Calculated properties

[PET-OMat-S (machine-learned potential)] monoclinic zinc metaborate (No. 15) (remark: without LO-TO splitting): top zone-centre optical mode = 1104 1/cm
[GGA-PBEsol] orthorhombic InCo2Y2 (No. 71) (remark: without LO-TO splitting): top zone-centre optical mode = 248 1/cm
[DFT-LDA] cubic RhNb (No. 221), using the MnRh cell parameters (remark: without LO-TO splitting): top zone-centre optical mode = 182 1/cm
[MACE-MPA-0 (machine-learned potential)] MgLuCu2 (P4/mmm) (remark: without LO-TO splitting): top zone-centre optical mode = 230 1/cm
[GGA-PBEsol] tetragonal TiVSi (No. 139) (remark: without LO-TO splitting): top zone-centre optical mode = 422 1/cm
[PET-OMat-S+D3(BJ) (machine-learned potential)] tetragonal ZnBeS2 (No. 115) (remark: without LO-TO splitting): top zone-centre optical mode = 574 1/cm
[HSE06 hybrid DFT] tetragonal CuTiSi2 (No. 129) (remark: without LO-TO splitting): top zone-centre optical mode = 367 1/cm
[r2SCAN meta-GGA] orthorhombic CaZrO3 (Pnma) (remark: without LO-TO splitting): top zone-centre optical mode = 769 1/cm
[GGA-PBEsol] trigonal Rh9Ta2Zr (No. 164), ε_[11-20] = +1%, uniaxial (remark: without LO-TO splitting): top zone-centre optical mode = 252 1/cm
[r2SCAN meta-GGA] orthorhombic ordered Hg0.5Zn0.5S (No. 33), +1% isotropic strain within the (001) plane (remark: without LO-TO splitting): top zone-centre optical mode = 319 1/cm
[PET-MAD-S 1.6 (machine-learned potential)] Mg2Si (Fm-3m) (remark: without LO-TO splitting): top zone-centre optical mode = 283 1/cm [experimental value: highest zone-centre phonon 266.9 cm⁻¹ (300 K, infrared-active TO mode)]
[SevenNet-l3i5 (machine-learned potential)] rhombohedral LaLiTe2 (No. 166) (remark: without LO-TO splitting): top zone-centre optical mode = 171 1/cm
[HSE06 hybrid DFT] rhombohedral BaSb2As2O11 (No. 166) (remark: without LO-TO splitting): top zone-centre optical mode = 1077 1/cm
[r2SCAN meta-GGA] tetragonal Ni2SrSi2N (No. 139), ε = +3% along [100], all other strain components zero (remark: without LO-TO splitting): top zone-centre optical mode = 918 1/cm
[SevenNet-l3i5 (machine-learned potential)] tetragonal ordered In0.25Ga0.5Al0.25Sb (No. 111) (remark: without LO-TO splitting): top zone-centre optical mode = 263 1/cm
[HSEsol] hexagonal ErCsTe2 (No. 194) (remark: without LO-TO splitting): top zone-centre optical mode = 161 1/cm
[GGA-PBEsol] tetragonal PbAlLa (No. 109) (remark: without LO-TO splitting): top zone-centre optical mode = 315 1/cm
[HSE06 hybrid DFT] cubic NiIrZrLi (No. 216) (remark: without LO-TO splitting): top zone-centre optical mode = 412 1/cm
[Stillinger-Weber (force field)] trigonal ordered Cd0.75Hg0.25S0.5Te0.5 (No. 156) (remark: without LO-TO splitting): top zone-centre optical mode = 349 1/cm
[MACE-MPA-0 (machine-learned potential)] CrNi2Ag (P4/mmm), at 2.5 GPa (remark: without LO-TO splitting): top zone-centre optical mode = 265 1/cm
[HSE06 hybrid DFT] orthorhombic Zn4SnTe5 (No. 44) (remark: without LO-TO splitting): top zone-centre optical mode = 185 1/cm
[GGA-PBEsol] cubic InZn2Lu (No. 225) (remark: without LO-TO splitting): top zone-centre optical mode = 153 1/cm
[GGA-PBEsol] trigonal Mo2ZrSiC4 (No. 156), +0.5% isotropic strain within the (10-10) plane (remark: without LO-TO splitting): top zone-centre optical mode = 745 1/cm
[HSE06 hybrid DFT] tetragonal Li2SrSiTe4 (No. 121), +1.6% isotropic strain within the (001) plane (remark: without LO-TO splitting): top zone-centre optical mode = 361 1/cm
[r2SCAN meta-GGA] orthorhombic yttrium molybdate (No. 60) (remark: without LO-TO splitting): top zone-centre optical mode = 992 1/cm
[HSE12s] orthorhombic WSi3C4 (No. 38) (remark: without LO-TO splitting): top zone-centre optical mode = 881 1/cm
[rev-vdW-DF2] hexagonal AsSeBr (No. 186) (remark: without LO-TO splitting): top zone-centre optical mode = 261 1/cm
[PET-OMAD-S (machine-learned potential)] monoclinic PbSnGe3Si3 (No. 6), +1% isotropic strain within the (001) plane (remark: without LO-TO splitting): top zone-centre optical mode = 373 1/cm
[PET-MAD-S 1.6 (machine-learned potential)] InZnF3 (Pm-3m) (remark: without LO-TO splitting): top zone-centre optical mode = 359 1/cm
[GGA-PBEsol] orthorhombic ordered Cd0.25Zn0.25Hg0.5S0.25Te0.75 (No. 38), -2.4% biaxial (001) strain at constant perpendicular cell length (remark: without LO-TO splitting): top zone-centre optical mode = 256 1/cm
[r2SCAN+rVV10] Rb3InS3 (C2/m) (remark: without LO-TO splitting): top zone-centre optical mode = 338 1/cm
[rVV10] trigonal ordered Zr0.25Ti0.75S1.75Se0.25 (No. 156) (remark: without LO-TO splitting): top zone-centre optical mode = 360 1/cm